Compound  Symmetry  experiment  Functional  r2SCAN-calculated gap in the absence of spin-orbit effects [eV]
Na6PoO6  R-3, #148  -  DFT-r2SCAN  1.74
Sr2ZnGe2O7  P-421m  band gap 4.31 eV (powder, 295 K, diffuse reflectance)  DFT-r2SCAN  3.77
SiNF  Pmn2_1, #31  -  DFT-r2SCAN  5.95
RbAg2SbS4  P3_221, #154  -  DFT-r2SCAN  1.05
Rb2CaCdCl6  Fm-3m, #225  -  DFT-r2SCAN  4.96
Sr2Ga2O5  Pbca, #61  -  DFT-r2SCAN  3.75
Sn2(SO4)3  P-1, #2  -  DFT-r2SCAN  3.78
Ba5Ti2As6  Pbam, #55  -  DFT-r2SCAN  0.58
Y5O4F7  Aea2, #41  -  DFT-r2SCAN  5.95
C18H14F4I2N4  C2/m, #12  -  DFT-r2SCAN  2.78
C6H18N16O6  P-1, #2  -  DFT-r2SCAN  2.09
C24H26N8  P-1, #2  -  DFT-r2SCAN  2.54
Rb6US6  R-3  -  DFT-r2SCAN  1.24
C8H5F3N2O  P-1, #2  -  DFT-r2SCAN  2.65
C7H5CaNO5  P2_1/c, #14  -  DFT-r2SCAN  4.00
RbNaBi2O4  C2, #5  -  DFT-r2SCAN  2.47
RbBr2Cl  R3m  -  DFT-r2SCAN  2.31